Q: What does r²SCAN give for Al5Nb2Zr (I4/mmm, No. 139)?
A: The bulk modulus is 129 GPa.

Q: What does r²SCAN+rVV10 give for SbSiTe3 (R-3, No. 148)?
A: The bulk modulus is 25 GPa.

Q: What does r²SCAN give for scheelite-type CaF4Zn?
A: The bulk modulus is 78 GPa.

Task: estimate the r²SCAN result for AsO12Sb3Zn6 (Pc, No. 7).
Answer: bulk modulus 29 GPa

Task: estimate the r²SCAN result for GaSbO4 (I41md).
Answer: bulk modulus 214 GPa

Task: estimate the r²SCAN result for CuNbNi (P-6m2, No. 187).
Answer: bulk modulus 199 GPa

Q: What does r²SCAN+U give for galaxite (manganese(II) aluminate)?
A: The bulk modulus is 199 GPa.
In experiments on it, the bulk modulus is 200 GPa (single crystal, Brillouin scattering).

Task: estimate the r²SCAN+rVV10 result for K2N4O3 (Pca21, No. 29).
Answer: bulk modulus 27 GPa

Task: estimate the r²SCAN result for CNb3Rh (Cmcm, No. 63).
Answer: bulk modulus 230 GPa

Task: estimate the r²SCAN result for antiperovskite Co3SnC (Pm-3m).
Answer: bulk modulus 222 GPa

Q: What does r²SCAN give for CaSc2Se3 (Immm, No. 71)?
A: The bulk modulus is 74 GPa.

Q: What does r²SCAN give for Al2CoRu (P4/mmm, No. 123)?
A: The bulk modulus is 177 GPa.

Q: What does r²SCAN give for B2Ir5Sc2Si (P4/mbm, No. 127)?
A: The bulk modulus is 265 GPa.

Q: What does r²SCAN give for As4Si2Sr3 (C2/c, No. 15)?
A: The bulk modulus is 46 GPa.

Q: What does MACE-MPA-0 (machine-learned potential) give for HfNbSiN (R3m)?
A: The bulk modulus is 157 GPa.

Q: What does r²SCAN give for Ir9LaO30Rb10 (R-3m, No. 166)?
A: The bulk modulus is 52 GPa.

Q: What does r²SCAN give for C6Hf5Zr (C2/m, No. 12)?
A: The bulk modulus is 243 GPa.

Task: estimate the r²SCAN result for Ta6MnAl6 (R-3m).
Answer: bulk modulus 173 GPa

Q: What does r²SCAN+rVV10 give for Sc(NO3)2(OH)·3H2O (P-1, No. 2)?
A: The bulk modulus is 22 GPa.

Q: What does r²SCAN give for Ga2InPd (Cmcm, No. 63)?
A: The bulk modulus is 92 GPa.

Q: What does r²SCAN give for NbNi5Zn2 (I4/mmm, No. 139)?
A: The bulk modulus is 195 GPa.

Q: What does r²SCAN give for Pd6ScSn (P4/mmm, No. 123)?
A: The bulk modulus is 164 GPa.

Q: What does r²SCAN give for Sr2Rh2Al (Immm)?
A: The bulk modulus is 59 GPa.

Q: What does r²SCAN+U give for Ni2O7Sc2 (Fd-3m, No. 227)?
A: The bulk modulus is 232 GPa.